Calculated properties

When the (100) surface of MgHfRhIn in P4mm (ending in half a plane of RhIn over MgHf) is calculated with DFT (r2SCAN), the work function is 3.84 eV.

When the (010) facet of Sc5SeS5 in P-1, No. 2 (thickness t = 5.5 Å) is calculated with DFT-PBEsol, the work function is 3.59 eV.

We ran DFT-PBEsol on the (100) surface of MoRh2Cu in I4/mmm (7.7 Å film) and found that its work function is 4.90 eV.

We ran DFT (r2SCAN) on the (10-10) facet of titanium digermanide in P6_222, No. 180 (Ti-terminated, with 2 Ge beneath) and found that its work function is 3.53 eV.

We ran DFT (r2SCAN) on the (111) facet of Zr2Ga3 in Fdd2, No. 43 (terminated by 2 Ga, with Zr beneath) and found that its work function is 4.46 eV.

When the (011) surface of AgMnSnS4 in Imma (ending in Ag over 3 S) is calculated with DFT (r2SCAN), the work function is 6.01 eV.

We ran optB88-vdW on the (110) facet of MgTi4Rh5 in P4/mmm, No. 123 (thickness t = 8.8 Å) and found that its work function is 4.05 eV.

When the (100) surface of Pt (Fm-3m) is measured, the work function is 5.8 eV (single crystal, (100) face, clean surface). We ran DFT (r2SCAN) on the (100) surface of Pt in Fm-3m (ending in Pt over Pt) and found that its work function is 5.75 eV.

We ran DFT (r2SCAN) on the (010) facet of barium monosilicide in Pnma, No. 62 (thickness t = 4.1 Å) and found that its work function is 1.95 eV.

We ran DFT-PBEsol on the (0001) facet of TiMo2C2 in P-3m1, No. 164 and found that its work function is 4.76 eV.

We ran r²SCAN+rVV10 on the (001) facet of CrB-type manganese monoboride (thickness t = 13.2 Å) and found that its work function is 4.61 eV.

We ran DFT (r2SCAN) on the (111) surface of Nb6FeAl in Pm-3 and found that its work function is 3.62 eV.

When the (100) facet of Cu7Ge in Fm-3m, No. 225 (Cu3Ge-terminated, with 4 Cu beneath) is calculated with DFT (r2SCAN), the work function is 4.50 eV.

We ran rVV10 on an isolated sheet of cobalt(II) telluride in P4/nmm, No. 129 (number of layers: 3) and found that its work function is 4.24 eV.

When the (100) facet of Mo2RuNi in I4/mmm, No. 139 (thickness t = 3.8 Å) is calculated with HISS, the work function is 4.25 eV.

We ran DFT (r2SCAN) on the (103) facet of Sc4CSb2 in I4/mmm, No. 139 (Sc-terminated, with ScC beneath) and found that its work function is 2.75 eV.

When the (001) surface of Ta3ZnN in Cmcm (ending in Ta over N) is calculated with DFT (r2SCAN), the work function is 3.84 eV.

We ran DFT-PBEsol on a film with its surfaces parallel to the (100) planes of RhCo2Pt (thickness ≈ 7 Å, Ru substituted for the outermost Co) and found that its work function is 5.25 eV.

We ran DFT (r2SCAN) on an isolated sheet of Ta2Mo3S10 and found that its work function is 6.03 eV.

We ran DFT (r2SCAN) on the (101) facet of GeV4Se8 in I-4m2, No. 119 (terminated by a half layer of V, with Ge beneath) and found that its work function is 4.33 eV.

We ran DFT (r2SCAN) on the (001) surface of Ni9AlB8 in Cmcm (ending in Ni2B over Ni) and found that its work function is 5.17 eV.

When the (10-11) facet of Mg2B in R3m, No. 160 (Mg-terminated, with Mg and Mg beneath) is calculated with DFT (r2SCAN), the work function is 3.39 eV.

We ran DFT (r2SCAN) on the (10-10) surface of Y2ZrN3 in P-3m1 (5.8 Å film) and found that its work function is 3.23 eV.

We ran DFT (r2SCAN) on the (110) facet of stannite copper cobalt tin selenide (Se-terminated, with 2 Cu beneath) and found that its work function is 5.47 eV.

When the (010) surface of Y3SbTe2 in Immm is calculated with r²SCAN+rVV10, the work function is 3.13 eV.

In experiments on CaFe2As2 (122-type iron arsenide, I4/mmm), the work function is 2.7 eV ((001) face, photoemission spectroscopy). When the (01-11) surface of CaFe2As2 in P-3m1 is calculated with DFT (r2SCAN), the work function is 3.88 eV.

When the (001) facet of BaNb5O8 in P4/m, No. 83 (Nb4O4-terminated, with BaNbO4 beneath) is calculated with DFT (r2SCAN), the work function is 3.05 eV.

We ran DFT (r2SCAN) on the (211) facet of L12 trinickel silicide (treated as non-magnetic) and found that its work function is 4.80 eV.

We ran DFT (r2SCAN) on the (110) surface of Li7Ge2 in Cmmm (ending in Li over Li and Ge) and found that its work function is 2.88 eV.

We ran DFT (r2SCAN) on the (0001) facet of Zr6CN in P-31c, No. 163 (terminated by a half layer of N, with 3 Zr beneath) and found that its work function is 4.24 eV.

We ran DFT (r2SCAN) on the (001) facet of V7Ga in I4/mmm, No. 139 (VGa-terminated, with 2 V beneath) and found that its work function is 3.62 eV.

When the (110) facet of MnAu4 in I4/m, No. 87 is calculated with DFT (r2SCAN), the work function is 4.88 eV.